At the r²SCAN+U level, KVO(PO4) (P212121) shows a Curie point of 3.1 K, a molecular-field ordering temperature of 4.8 K, a paramagnetic Curie temperature θp of 4.8 K, a magnon band width of 4.8 meV, a spin-wave exchange stiffness D of 7.9 meV Å² and a magnetic exchange stiffness (Aex) of 0.03 pJ/m.
At the r²SCAN with HSE06 band edges level, a MgAg/c-BN(001) Schottky contact (remark: this method failed its lab check) shows a φBn of 2.94 eV and a φBp of 2.84 eV.
According to r²SCAN, Ca2Ru2B2C (C2/m) has a CIELAB lightness L* of 69, a redness (a*) of -2, a CIELAB b* of -4 and a CIELAB chroma of 5.
At the r²SCAN level, Y2MnIr2 (Immm, No. 71) shows a calculated band gap of 0.00 eV.
According to r²SCAN, Sc2Pd4ZnSn (R-3m) has a reflectance at a wavelength of 450 nm of 36 %, a reflectance at a wavelength of 550 nm of 32 %, a reflectance at a wavelength of 633 nm of 54 % and a reflectance at a wavelength of 650 nm of 58 %.
At the r²SCAN with HSE06 band edges level, a P interstitial in InAlP2 (P-4m2, No. 115) (in the growth limit that most favours this defect) shows a formation energy (charge +3, Fermi level at VBM) of 1.87 eV, a formation energy (charge +2, Fermi level at VBM) of 2.21 eV, a formation energy (charge +1, Fermi level at VBM) of 1.86 eV, a formation energy (charge 0, Fermi level at VBM) of 2.91 eV and a formation energy (charge -1, Fermi level at VBM) of 4.26 eV.
At the r²SCAN level, YNiCuZn (R3m, No. 160) shows a density of states within about 0.4 eV of the Fermi energy of 0.542 states/eV per atom.
According to r²SCAN+U, MgV2O4 (I41/a) (at 600 K) has a lattice component of thermal conductivity (κl) of 15 W/mK, a phonon thermal conductivity of the isotopically pure crystal of 15 W/mK, a lattice thermal conductivity κL for 100 nm grains of 9.0 W/mK, a lattice heat diffusivity of 4.2 mm²/s, an isochoric heat capacity per unit volume of 3.56 MJ/(m³ K) and an anharmonic linewidth/frequency (heat-capacity-weighted, %) of 1.8.
According to r²SCAN, the (11-1) surface plane of α-Fe6Ga5 (outermost layer half a plane of Fe, subsurface Ga) has an electron work function of 4.40 eV.
At the PET-OMat-S (machine-learned potential) level, Ga2Al5As2Sb5 (R3m, No. 160) shows a volume per atom of 28.2 Å³ per atom.
At the r²SCAN+rVV10 level, cubic cesium trichlorostannate (Pm-3m, No. 221) shows a mean Cs Bader volume of 42.0 Å3, a mean Sn Bader volume of 20.7 Å3 and a mean Cl Bader volume of 34.9 Å3.
At the r²SCAN level, the (100) surface plane of Cd2ZnGaSi2As5S (P1, No. 1) shows an E_surf of 0.70 J/m2.
According to r²SCAN+U, Tl2InMoF6 (Pmmn, No. 59) has a magnetization of 0.17 T.
According to GW (G₀W₀@PBEsol), GeSi5 (P-3m1, No. 164) (+2% axial strain in the [0001] direction) has a calculated band gap of 0.71 eV.
At the r²SCAN+rVV10 level, LiTlHg2S4 (I-42m) shows a shortest Li–S bond length of 2.41 Å, a shortest Hg–S bond length of 2.55 Å and a shortest Tl–S bond length of 2.55 Å.
According to TM, CuPt (P4/nmm, No. 129) has a density of states within about 0.2 eV of the Fermi energy of 0.786 states/eV per atom and a mean magnitude of the group velocity on the Fermi surface of 4.404 10⁵ m/s.
According to vdW-DF-cx, Ti5Te4 (I4/m, No. 87) has a calculated band gap of 0.00 eV.
According to r²SCAN, Y3Cu4Si2 (C2/m, No. 12) has a shortest Cu–Si bond length of 2.37 Å and a shortest Y–Cu bond length of 2.99 Å.
At the PBEsol level, La2AgPd5S8 (Pmmm) shows a volume per atom of 19.1 Å³ per atom.
According to r²SCAN+rVV10 with HSE06 band edges, a P vacancy in Ge2P2S6 (Pc, No. 7) (Wyck. 2a, frac. coords. 0.83 0.14 0.23) (remark: further charges may be stable) has a trap level Et − Ev (3+/+) of 0.28 eV, a trap depth Ec − Et (3+/+) of 2.61 eV, a trap level Et − Ev (+/-) of 1.04 eV, a trap depth Ec − Et (+/-) of 1.85 eV, a trap level Et − Ev (-/3-) of 1.70 eV and a trap depth Ec − Et (-/3-) of 1.19 eV.
According to r²SCAN, NbPt3 (Pm-3m, No. 221) (+1.5% axial strain in the [001] direction) has a volume per atom of 15.7 Å³ per atom. In experiments on unstrained NbPt3 (P21/m), the volume is 15.35 Å³/atom (diffraction).
At the HSE06 level, UFe4Si4 (I4/m, No. 87) (+2.4% equibiaxial strain in (001)) (remark: not the ground state) shows a calculated band gap of 0.00 eV.
According to r²SCAN+rVV10, BaPtBi (Imma) has a bare conduction-electron plasma energy Ep of 4.05 eV, a lowest principal unscreened plasma frequency of 1.20 eV, a lowest plasmon energy of 10.19 eV, a total solar absorptance of an opaque surface of 52 % and a width of the energy range where the principal components of Re ε differ in sign of 0.22 eV.
At the r²SCAN level, Ti3Pd2Al3 (Pmmm) shows an avg. Bader charge (Ti) of 1.04 e, an avg. Bader charge (Pd) of -2.11 e and an avg. Bader charge (Al) of 0.37 e.